Computed values

formula, space group, case, measured, theory, cell volume per atom [Å^3/atom]
AlPtSc, P63/mmc, -, -, r2SCAN, 17.1
bismuth manganese trioxide, R3c, -, -, r2SCAN, 12.3
PdBe5, F-43m, -, -, LDA, 8.5
GdLaI6, R-3, -, -, r2SCAN+rVV10, 47.8
CuLiS, P-43m, -, -, HSE06, 14.6
NaNCO, R3m, -, volume 13.93 Å³/atom (diffraction), r2SCAN, 13.8
GaCuMn, P63/mmc, -, -, r2SCAN, 13.8
La2CsBr4Cl, I4/mcm, -, -, HSE06+D3, 30.8
TiLi3S3I, Pm, -, -, r2SCAN+rVV10, 19.2
SnHfO4, P21212, -, -, r2SCANh, 12.0
EuLiOSe, P4/nmm, -, -, r2SCAN, 17.8
platinum, -, -, volume 15.08 Å³/atom (diffraction), MEAM (force field), 15.0
ordered Rb0.75K0.25Br, Pm-3m, -, -, r2SCAN, 40.3
YScAl2N4, R-3m, -, -, PET-OMAD-S (machine-learned potential), 10.5
perovskite potassium trifluoromagnesate, Pm-3m, +1.6% biaxial strain in the (001) plane, unstrained KMgF3 (Pm-3m): volume 12.67 Å³/atom (diffraction), WC, 13.0
La3Ir2, R-3, -, -, r2SCAN, 26.7
D022 NbAl3, I4/mmm, -, -, r2SCAN, 15.8
ThB6, Pm-3m, no spin, ThB6 (Pm-3m): volume 9.80 Å³/atom (diffraction), r2SCAN, 9.9
zinc-blende CdTe, F-43m, -1% biaxial strain in the (001) plane, unstrained CdTe (F-43m): volume 34.01 Å³/atom (diffraction), PBEsol, 34.0
InScAl2N4, P4mm, -, -, PBEsol, 10.3
TaCCl, Pmmn, -, -, r2SCAN+D4, 18.6
6H-carborundum, -, -1.5% uniaxial strain along [0001], "unstrained SiC (6-layer polytype, P63mc): volume 10.36 Å³/atom (diffraction)", PBEsol, 10.2
Al2YSi2, P-3m1, -, volume 20.06 Å³/atom (diffraction), vdW-DF-C09, 19.9
IrOF4, C2/c, -, -, HSE06+D3, 14.0